r2SCAN meta-GGA predicts that cubic LiPd₂ (Fd3̄m, no. 227) has a lattice parameter along the a axis of 7.341 Å. GGA-PBEsol gives tetragonal barium titanium oxide (-2.4% uniaxial strain along [110]) a lattice parameter along the a axis of 3.917 Å, a density of 6.162 g cm⁻³, an average nearest-neighbor distance ⟨dNN⟩ of 2.069 Å, a shortest Ti nearest-neighbour distance of 1.839 Å and an average transverse strain of 0.876 %. Measurements on unstrained BaTiO3 (tetragonal perovskite, P4mm) find a = 3.99, c = 4.04 Å. Measurements on unstrained BaTiO3 (tetragonal, P4mm) find a density of 6000 kg/m³. r2SCAN meta-GGA gives c-boron monophosphide (-3.6% biaxial strain in the (111) plane) a lattice parameter along the a axis of 4.434 Å, a density of 3.187 g cm⁻³, an average nearest-neighbor distance ⟨dNN⟩ of 1.908 Å, a shortest B nearest-neighbour distance of 1.908 Å, a maximum first-shell B–neighbour separation r_max of 1.955 Å and a (111) out-of-plane strain of 0.674 %. Experimentally, unstrained BP (cubic zinc blende, F-43m) has a = 4.535 Å (ceramic, powder X-ray diffraction). Experimentally, unstrained BP (cubic, F-43m) has a density of 2.97 g/cm³. GGA-PBEsol predicts that orthorhombic HfZrAu₂ (Pmmm, no. 47) has a lattice parameter along the a axis of 3.027 Å, a unit-cell edge length b of 4.000 Å, a c of 6.209 Å, a density of 14.66 g cm⁻³ and an average nearest-neighbor distance ⟨dNN⟩ of 2.942 Å.